With r2SCAN meta-GGA, we obtain for Hf2Si (I4/mcm) a ΔE<sub>f</sub> of -0.8 eV/atom. Experiment gives Hf2Si (I4/mcm) a formation enthalpy of -188.3 kJ/mol.
Calculations on KHI<sub>2</sub> (I4/mcm) with AM05 yield a bulk elastic modulus of 8 GPa.
With HSE06 with spin–orbit coupling, we obtain for B2 TiOs (Pm-3m) an electrical conductivity per relaxation time σ/τ of the undoped material at 300 K of 210 ×10¹⁸ per Ω m s, an electrical conductivity per relaxation time σ/τ of the undoped material at 600 K of 210 ×10¹⁸ per Ω m s and an electrical conductivity per relaxation time σ/τ of the undoped material at 900 K of 210 ×10¹⁸ per Ω m s.
With r2SCAN meta-GGA, we obtain for La<sub>4</sub>YN<sub>5</sub> (I4) an energy above the hull (EAH) of 31 meV per atom, a cohesive energy E<sub>c</sub> of 5.96 eV/atom and a ρ of 6.60 g/cm3.
Calculations on LiClO<sub>2</sub> (P4<sub>2</sub>/ncm) with r²SCAN+rVV10 yield a layer strain upon isolation from the bulk of -2.7 %, a bulk layer spacing d of 4.87 Å and a minimum interatomic separation between neighbouring layers of 2.96 Å.
Calculations on La3Al4 (Immm) with r2SCAN meta-GGA yield a ρλ product along the least favorable axis of 66.1 ×10⁻¹⁶ Ω m².
Calculations on SiSb2Se4 (R-3m) with rev-vdW-DF2 (remark: without LO-TO splitting) yield a highest phonon wavenumber at q = 0 (without LO–TO splitting) of 248 cm-1.
Calculations on Ti<sub>2</sub>MoAl<sub>3</sub> (Cmmm) with r2SCAN meta-GGA yield a cell volume per atom of 16 A^3/atom.
With r2SCAN meta-GGA, we obtain for La2Co (R-3m) a La 5d partial density of states at the Fermi level per eV per La atom of 1.13, a La 4f partial density of states at the Fermi level per eV per La atom of 0.097 and a Co 3d partial density of states at the Fermi level per eV per Co atom of 0.26.
Calculations on AlInAs<sub>2</sub> (100) [P-4m2] [zincblende (110)]/LiAlSi (110) [F-43m] with r²SCAN+rVV10 yield a work per unit area to separate the interface into two free surfaces of 1.91 J/m2, a d<sub>min</sub> (film–substrate) of 2.51 Å and an interface dipole (ID) of 0.53 eV.
Calculations on Al2GeS (I-42d) (at 300 K) with r2SCAN meta-GGA yield a frequency below which phonons contribute 50% of κ<sub>L</sub> in 100 nm grains of 80 cm-1 and a frequency below which phonons contribute 90% of κ<sub>L</sub> in 100 nm grains of 187 cm-1.
With r2SCAN meta-GGA, we obtain for Pd(PO<sub>4</sub>)(OH) (P-1) a theoretical bandgap energy of 1.2 eV.
Calculations on Rb<sub>3</sub>Li<sub>2</sub>Sn<sub>9</sub> (Immm) with Eliashberg theory (on r²SCAN's linear response, with PBEsol's spin-orbit correction) yield a r2SCAN electronic specific heat coefficient γ, including any spin-orbit correction of 17.32 mJ/(mol K²), an anisotropic Migdal–Eliashberg critical temperature T<sub>c</sub> (r²SCAN, SOC-corrected where applicable) of 1.8 K, an EPC constant λ of 0.67, a r2SCAN superconducting transition temperature from isotropic Eliashberg theory including any spin-orbit correction of 1.8 K, a superconducting gap variation across the Fermi surface (r2SCAN, SOC-corrected where applicable) of 43 % and a clean-limit λ<sub>L</sub> (r2SCAN, SOC-corrected where applicable) of 77 nm.
With BLYP, we obtain for the (11-20) surface of Sr2RhZn (R3m) (8.6 Å film) a work function of 1.5 eV.
Calculations on Nb<sub>2</sub>SnC MAX phase (P6<sub>3</sub>/mmc) with r²SCAN+D4 yield a modulus of elasticity in shear (isotropic) of 85.8 GPa, a tensile modulus (isotropic) of 221 GPa, a Poisson's ratio (polycrystalline average) of 0.289, an elastic modulus C<sub>11</sub> of 267 GPa, an elastic modulus C<sub>12</sub> of 106 GPa and an elastic modulus C<sub>13</sub> of 139 GPa. Experiment gives Nb2SnC (P63/mmc) a Young's modulus of 216 GPa.
Calculations on CaRu<sub>2</sub>GeC (Cmcm) with r2SCAN meta-GGA yield a real part of the dielectric constant at a wavelength of 633 nm of 0.20 and an absorptive part ε<sub>2</sub> of the complex permittivity for 633 nm light of 13.